DFT results

| formula | space group | case | functional | average volume per atom [A^3/atom] | observed |
|---|---|---|---|---|---|
| LaIrGaN | P4/nmm, No. 129 | - | BEEF-vdW | 17.9 | - |
| tetragonal scheelite bismuth vanadate | - | -0.8% biaxial strain in the (001) plane | DFT-HSE06 | 12.6 | unstrained BiVO4 (Pbcn): volume = 13.51 Å³/atom (diffraction) |
| FeSeS | Pmn21 | - | PET-OMat-S (machine-learned potential) | 15.1 | - |
| Y4AsBi3 | Cmmm, No. 65 | - | PET-MAD-S 1.6 (machine-learned potential) | 29.7 | - |
| La3Th4Ga3 | P4bm, No. 100 | - | DFT-r2SCAN | 29.4 | - |
| ScRh2P2 | I4/mmm, No. 139 | - | DFT-r2SCAN | 14.6 | - |
| Cd4S2SeTe | R3m, No. 160 | - | PET-MAD-S 1.6 (machine-learned potential) | 28.4 | - |
| NbS2IBr | P-1 | - | rVV10 | 27.0 | - |
| NiPdGa | Cm | - | DFT-r2SCAN | 13.1 | - |
| ErFe4Al8 | I4/mmm | - | DFT-r2SCAN | 14.5 | - |
| Ag6SnSO8 | I41/amd, No. 141 | +1% biaxial strain in the (110) plane | DFT-PBEsol | 14.2 | - |
| LuTaRu4Sn2 | R-3m, No. 166 | - | DFT-r2SCAN | 16.4 | - |
| La2PdPt4Al3 | P-4m2, No. 115 | - | DFT-r2SCAN | 19.4 | - |
| InBrI2 | P-1 | - | rVV10 | 41.3 | - |
| SnGe3P4 | R-3m, No. 166 | - | PET-OMAD-S+D3(BJ) (machine-learned potential) | 21.4 | - |
| Fe5RuAl6 | P2/m | - | DFT-r2SCAN | 12.5 | - |
| MnPtNi4 | Cmmm, No. 65 | +1.5% uniaxial strain along [100] | DFT-r2SCAN | 12.0 | - |
| Ni2RuAl3 | P4/mmm, No. 123 | - | DFT-r2SCAN | 12.3 | - |
| Pt | Fm-3m | - | GFN1-xTB (tight binding) | 17.3 | volume = 15.08 Å³/atom (diffraction) |
| LiMgCl2Br | P21/m, No. 11 | - | DFT-PBEsol | 22.0 | - |
| SnHfO3 | R3m, No. 160 | - | MACE-MPA-0 (machine-learned potential) | 14.9 | - |
| Tl2Te2Se3 | C2/m, No. 12 | - | r2SCAN+rVV10 | 30.9 | - |
| Sc3Ir2Sn | P4/mmm, No. 123 | - | DFT-r2SCAN | 18.8 | - |
| K3H2F | Immm | at 3 GPa | SG4 | 18.6 | - |